DFT results

compound, space group, case, method, volume [Å³/atom], expt.
YAu₂Zn₄, Cmmm, -, r2SCAN meta-GGA, 17.8, -
Ti₃N, P6₃22, -, r2SCAN meta-GGA, 13.8, -
HfSTe, Aem2, -, r²SCAN+D3(BJ), 27.0, -
PtSi₃, P3̄m1, -, r2SCAN meta-GGA, 17.6, -
NaMo₃O₈, C2/m, -, r²SCAN+U, 15.3, -
HfCoCuIn, F4̄3m, -, r2SCAN meta-GGA, 15.8, -
Y5Ir4Zn, P4/mmm, -, r2SCAN meta-GGA, 20.4, -
Pb₃Zn₂S₅, I4̄m2, -, MACE-MPA-0 (machine-learned potential), 28.6, -
(AlₓSc₁₋ₓ)₂O₃ (x = 0.625), R3̄c, random substitutional alloy, r2SCAN meta-GGA, 9.7, -
TlCrTeO₆, P3̄1c, -, r²SCAN+U, 12.1, -
AgCu₅, P4/mmm, -, MACE-MPA-0 (machine-learned potential), 13.1, -
UAgGa, P6₃/mmc, -, DFT (PBEsol), 18.7, -
CdZn₅S₄Te₂, P3m1, -, r2SCAN meta-GGA, 23.3, -
Sc5CoGa4, P4/mmm, -1% biaxial strain in the (001) plane, SevenNet-0 (machine-learned potential), 18.4, -
ScGa₇Nb₈O₃₂, Cm, -, r²SCANh, 12.5, -
K₂LaReO₆, Fm3̄m, -, r2SCAN meta-GGA, 15.5, -
Zr4C3, I4132, -, r2SCAN meta-GGA, 15.0, -
AlGa₂P₂Sb, Cm, (100) in-plane biaxial strain of -1%, DFT-LDA, 21.9, -
TaRuCuPt, Pmmm, -, BEEF-vdW, 14.9, -
Nb₄C₂SbP, P6̄m2, -, r2SCAN meta-GGA, 14.8, -
SrLa₁₄Y, P4/mmm, -, r2SCAN meta-GGA, 39.0, -
ScHfRh₂, Fm3̄m, -, mBEEF, 16.7, -
vacancy-ordered double perovskite cesium hexachloroplatinate(IV), Fm3̄m, 1 GPa, TPSS, 30.2, Cs2PtCl6 (Fm-3m) at ambient pressure: volume 29.35 Å³/atom (diffraction)
MnRh₄Zn₃, Pmmm, -, r2SCAN meta-GGA, 13.4, -
NaOsCl6, P42/m, -, r²SCAN+rVV10, 24.8, -
C4HN5, P21/c, +2.4% biaxial strain in the (010) plane, r²SCAN+D3(BJ), 12.5, "unstrained C4HN5 (P21/c): volume 12.72 Å³/atom (200 K, diffraction)"
Al₄SiC₂, R3̄m, -, r2SCAN meta-GGA, 13.2, -
ordered Ta₅Mo₀.₅W₀.₅, C2/m, -, HSE06 hybrid DFT, 17.6, -
ordered Zr₂Si₀.₅Ge₀.₅, P4/nbm, 1/1 superlattice, r2SCAN meta-GGA, 19.7, -
Pd₁₄AuIn, Amm2, -, r2SCAN meta-GGA, 15.4, -
CuAuTe₂Se₂, P2₁/m, -, r²SCAN+rVV10, 24.7, -
Mg₃Al₂N₄, C2/c, -, r²SCANh, 10.7, -